PET-OMAD-S (machine-learned potential) predicts that NbO (Pm-3m) (at 3 GPa) has a lowest q = 0 optical phonon frequency ν_opt (minus sign if imaginary) of 145.2 cm^-1, a directionally averaged linear coefficient of thermal expansion (CTE) at 300 K of 5.374 ppm/K, a Grüneisen parameter at 300 K of 1.458, a heat capacity at 300 K under constant pressure of 40.78 J/(mol K) and an entropy S at T = 298.15 K of 42.26 J/(mol K). Experimentally, NbO (Pm-3m) at ambient pressure has a linear thermal expansion coefficient of 4.8 10⁻⁶/K (295 to 1123 K, quoted in a table), a heat capacity of 9.86 cal/(mol K) (298 K) and a standard entropy of 48.1 J/(mol K) (298 K).
PET-OMAD-S (machine-learned potential) predicts that HfNiSi (F-43m) has a lowest q = 0 optical phonon frequency ν_opt (minus sign if imaginary) of 241.7 cm^-1, a directionally averaged linear coefficient of thermal expansion (CTE) at 300 K of 7.147 ppm/K, a Grüneisen parameter at 300 K of 1.426, a heat capacity at 300 K under constant pressure of 68.01 J/(mol K) and an entropy S at T = 298.15 K of 81.69 J/(mol K).
PBEsol gives HgCd2S3 (P3m1) a lowest q = 0 optical phonon frequency ν_opt (minus sign if imaginary) of 28.46 cm^-1, a directionally averaged linear coefficient of thermal expansion (CTE) at 300 K of 2.894 ppm/K, a Grüneisen parameter at 300 K of 0.344, a heat capacity at 300 K under constant pressure of 139.62 J/(mol K) and an entropy S at T = 298.15 K of 232.92 J/(mol K).
PET-OMAD-S (machine-learned potential) predicts that perovskite-type Sc3BIn has a lowest q = 0 optical phonon frequency ν_opt (minus sign if imaginary) of 108.2 cm^-1, a directionally averaged linear coefficient of thermal expansion (CTE) at 300 K of 6.307 ppm/K, a Grüneisen parameter at 300 K of 0.760, a heat capacity at 300 K under constant pressure of 112.70 J/(mol K) and an entropy S at T = 298.15 K of 157.70 J/(mol K).
PBEsol gives HfSnSe4 (I-4) a lowest q = 0 optical phonon frequency ν_opt (minus sign if imaginary) of 39.92 cm^-1, a directionally averaged linear coefficient of thermal expansion (CTE) at 300 K of 17.53 ppm/K, a Grüneisen parameter at 300 K of 0.490, a heat capacity at 300 K under constant pressure of 144.48 J/(mol K) and an entropy S at T = 298.15 K of 271.56 J/(mol K).
PET-OMAD-S (machine-learned potential) gives In2BP3 (I-4m2) a lowest q = 0 optical phonon frequency ν_opt (minus sign if imaginary) of 53.69 cm^-1, a directionally averaged linear coefficient of thermal expansion (CTE) at 300 K of 4.879 ppm/K, a Grüneisen parameter at 300 K of 0.702, a heat capacity at 300 K under constant pressure of 128.04 J/(mol K) and an entropy S at T = 298.15 K of 157.62 J/(mol K).
PBEsol gives α-Mg3Bi2 (P-3m1) a lowest q = 0 optical phonon frequency ν_opt (minus sign if imaginary) of 54.37 cm^-1, a directionally averaged linear coefficient of thermal expansion (CTE) at 300 K of 18.45 ppm/K, an α⊥c(300 K) of 17.75 ppm/K, a c-axis coefficient of thermal expansion (CTE) at 300 K of 19.85 ppm/K, a Grüneisen parameter at 300 K of 1.542 and a heat capacity at 300 K under constant pressure of 122.70 J/(mol K).
PBEsol predicts that RuNiAl2 (Fm-3m) has a lowest q = 0 optical phonon frequency ν_opt (minus sign if imaginary) of 209.0 cm^-1, a directionally averaged linear coefficient of thermal expansion (CTE) at 300 K of 9.071 ppm/K, a Grüneisen parameter at 300 K of 1.798, a heat capacity at 300 K under constant pressure of 90.28 J/(mol K) and an entropy S at T = 298.15 K of 96.92 J/(mol K).
PBEsol predicts that V3Rh (Pm-3n) has a lowest q = 0 optical phonon frequency ν_opt (minus sign if imaginary) of 153.7 cm^-1, a directionally averaged linear coefficient of thermal expansion (CTE) at 300 K of 6.744 ppm/K, a Grüneisen parameter at 300 K of 1.626, a heat capacity at 300 K under constant pressure of 94.36 J/(mol K) and an entropy S at T = 298.15 K of 107.36 J/(mol K).
PBEsol gives LuBSe3 (R-3c) a lowest q = 0 optical phonon frequency ν_opt (minus sign if imaginary) of 11.20 cm^-1, a relative permittivity εr (electronic contribution, averaged over directions) of 7.442, a directionally averaged linear coefficient of thermal expansion (CTE) at 300 K of 3.574 ppm/K, a Grüneisen parameter at 300 K of 0.397, a heat capacity at 300 K under constant pressure of 109.65 J/(mol K) and an entropy S at T = 298.15 K of 183.65 J/(mol K).
PBEsol predicts that GaN has a lowest q = 0 optical phonon frequency ν_opt (minus sign if imaginary) of 137.9 cm^-1, a directionally averaged linear coefficient of thermal expansion (CTE) at 300 K of 3.853 ppm/K, an α⊥c(300 K) of 3.927 ppm/K, a c-axis coefficient of thermal expansion (CTE) at 300 K of 3.704 ppm/K, a Grüneisen parameter at 300 K of 0.838 and a heat capacity at 300 K under constant pressure of 35.64 J/(mol K). In experiments on GaN (P63mc), the linear thermal expansion coefficient is 5.59 10⁻⁶/K (hexagonal, used for in-plane mismatch), the linear thermal expansion coefficient is 5.6 10⁻⁶/K (in the basal plane, 300 to 1000 K, average over range, X-ray diffraction), the linear thermal expansion coefficient is 3.17 10⁻⁶/K (wurtzite, along c) and the heat capacity is 35.16 J/(mol K) (300 K, handbook value).
PET-OMAD-S (machine-learned potential) gives CaC2-type BaO2 a lowest q = 0 optical phonon frequency ν_opt (minus sign if imaginary) of 159.4 cm^-1, a directionally averaged linear coefficient of thermal expansion (CTE) at 300 K of 26.64 ppm/K, an α⊥c(300 K) of 35.44 ppm/K, a c-axis coefficient of thermal expansion (CTE) at 300 K of 9.027 ppm/K, a Grüneisen parameter at 300 K of 2.747 and a heat capacity at 300 K under constant pressure of 69.24 J/(mol K). When it is measured, the heat capacity is 66.9 J/(mol K) (298 K).
PBEsol gives MoW2 (I4/mmm) a lowest q = 0 optical phonon frequency ν_opt (minus sign if imaginary) of 149.8 cm^-1, a directionally averaged linear coefficient of thermal expansion (CTE) at 300 K of 4.613 ppm/K, an α⊥c(300 K) of 4.615 ppm/K, a c-axis coefficient of thermal expansion (CTE) at 300 K of 4.608 ppm/K, a Grüneisen parameter at 300 K of 1.699 and a heat capacity at 300 K under constant pressure of 71.97 J/(mol K).
PBEsol predicts that delafossite CuAlO2 (R-3m) has a lowest q = 0 optical phonon frequency ν_opt (minus sign if imaginary) of 154.8 cm^-1, a directionally averaged linear coefficient of thermal expansion (CTE) at 300 K of 6.591 ppm/K, an α⊥c(300 K) of 9.096 ppm/K, a c-axis coefficient of thermal expansion (CTE) at 300 K of 1.580 ppm/K, a Grüneisen parameter at 300 K of 1.159 and a heat capacity at 300 K under constant pressure of 71.36 J/(mol K). Experiment gives CuAlO2 (R-3m) a linear thermal expansion coefficient of 4.1 10⁻⁶/K (delafossite, along c, 298 to 1273 K) and a linear thermal expansion coefficient of 4.1 10⁻⁶/K (delafossite, along c).
PBEsol gives Hf2NbCN2 (I4mm) a lowest q = 0 optical phonon frequency ν_opt (minus sign if imaginary) of 130.1 cm^-1, a directionally averaged linear coefficient of thermal expansion (CTE) at 300 K of 7.168 ppm/K, a Grüneisen parameter at 300 K of 2.176, a heat capacity at 300 K under constant pressure of 118.80 J/(mol K) and an entropy S at T = 298.15 K of 136.02 J/(mol K).
PBEsol predicts that CdZnS2 (P3m1) has a lowest q = 0 optical phonon frequency ν_opt (minus sign if imaginary) of 51.36 cm^-1, a directionally averaged linear coefficient of thermal expansion (CTE) at 300 K of 5.198 ppm/K, an α⊥c(300 K) of 6.370 ppm/K, a c-axis coefficient of thermal expansion (CTE) at 300 K of 2.852 ppm/K, a Grüneisen parameter at 300 K of 0.602 and a heat capacity at 300 K under constant pressure of 91.80 J/(mol K).
PBEsol predicts that ordered Si0.5Ge0.5 (Imm2) has a lowest q = 0 optical phonon frequency ν_opt (minus sign if imaginary) of 93.92 cm^-1, a directionally averaged linear coefficient of thermal expansion (CTE) at 300 K of 3.747 ppm/K, a Grüneisen parameter at 300 K of 0.518, a heat capacity at 300 K under constant pressure of 21.70 J/(mol K) and an entropy S at T = 298.15 K of 26.46 J/(mol K).
PET-OMAD-S (machine-learned potential) gives ordered Mg0.5Cd0.5Ag (Fm-3m) a lowest q = 0 optical phonon frequency ν_opt (minus sign if imaginary) of 92.28 cm^-1, a directionally averaged linear coefficient of thermal expansion (CTE) at 300 K of 22.57 ppm/K, a Grüneisen parameter at 300 K of 2.421, a heat capacity at 300 K under constant pressure of 50.46 J/(mol K) and an entropy S at T = 298.15 K of 84.44 J/(mol K).
PBEsol gives AlBAs2 (R3m) a lowest q = 0 optical phonon frequency ν_opt (minus sign if imaginary) of 85.12 cm^-1, a directionally averaged linear coefficient of thermal expansion (CTE) at 300 K of 5.214 ppm/K, an α⊥c(300 K) of 6.225 ppm/K, a c-axis coefficient of thermal expansion (CTE) at 300 K of 3.194 ppm/K, a Grüneisen parameter at 300 K of 0.747 and a heat capacity at 300 K under constant pressure of 82.08 J/(mol K).
PET-OMAD-S (machine-learned potential) predicts that orthorhombic Ca2Si (Pnma) has a lowest q = 0 optical phonon frequency ν_opt (minus sign if imaginary) of 96.65 cm^-1, a directionally averaged linear coefficient of thermal expansion (CTE) at 300 K of 19.51 ppm/K, a Grüneisen parameter at 300 K of 1.415, a heat capacity at 300 K under constant pressure of 72.15 J/(mol K) and an entropy S at T = 298.15 K of 97.41 J/(mol K).
PET-OMAD-S (machine-learned potential) gives CdHgS2 (R3m) a lowest q = 0 optical phonon frequency ν_opt (minus sign if imaginary) of 29.86 cm^-1, a directionally averaged linear coefficient of thermal expansion (CTE) at 300 K of 4.128 ppm/K, a Grüneisen parameter at 300 K of 0.474, a heat capacity at 300 K under constant pressure of 93.52 J/(mol K) and an entropy S at T = 298.15 K of 160.28 J/(mol K).
PET-OMAD-S (machine-learned potential) gives AuGa2 (Fm-3m) a lowest q = 0 optical phonon frequency ν_opt (minus sign if imaginary) of 140.5 cm^-1, a directionally averaged linear coefficient of thermal expansion (CTE) at 300 K of 15.29 ppm/K, a Grüneisen parameter at 300 K of 1.805, a heat capacity at 300 K under constant pressure of 74.40 J/(mol K) and an entropy S at T = 298.15 K of 128.61 J/(mol K).
PET-OMAD-S (machine-learned potential) predicts that RuTe2 (Pa-3) has a lowest q = 0 optical phonon frequency ν_opt (minus sign if imaginary) of 91.30 cm^-1, a directionally averaged linear coefficient of thermal expansion (CTE) at 300 K of 7.405 ppm/K, a Grüneisen parameter at 300 K of 1.390, a heat capacity at 300 K under constant pressure of 71.55 J/(mol K) and an entropy S at T = 298.15 K of 99.63 J/(mol K). When it is measured, the heat capacity is 72.42 J/(mol K) (powder, 298.15 K, adiabatic calorimetry) and the standard entropy is 94.95 J/(mol K) (powder, 298.15 K, adiabatic calorimetry).
PET-OMAD-S (machine-learned potential) gives L10 PtZn a lowest q = 0 optical phonon frequency ν_opt (minus sign if imaginary) of 157.2 cm^-1, a directionally averaged linear coefficient of thermal expansion (CTE) at 300 K of 12.27 ppm/K, a Grüneisen parameter at 300 K of 2.406, a heat capacity at 300 K under constant pressure of 49.18 J/(mol K) and an entropy S at T = 298.15 K of 75.64 J/(mol K).